Simulation summary

## AgAl5Se8 (P-42m, no. 111), T/K = 600
r2SCAN+rVV10 results
κL along a: 1.7 W/mK
lattice contribution to the b-axis thermal conductivity: 1.7 W/mK
lattice thermal conductivity along [001]: 0.44 W/mK

## rhombohedral alite (tricalcium silicate)
r2SCAN meta-GGA results
cell volume per atom: 13.4 Å^3/atom
measured: volume 13.10 Å³/atom (diffraction)

## ferric titanate (Pc, no. 7)
r2SCAN+U results
enthalpy of formation: -2.24 eV atom⁻¹
measured: Fe2TiO5 (pseudobrookite, Cmcm): formation enthalpy -1753.5 kJ/mol, or -2.2717 eV/atom (298 K)

## SrCaCo(PO4)2 (P-1, no. 2)
r2SCAN+U shifted to the HSE06 gap results
n(0): 1.68
high-frequency relative permittivity: 2.82
n at 589 nm: 1.69
long-wavelength refractive-index anisotropy: 0.028
birefringence Δn at 589 nm: 0.030
Abbe no.: 64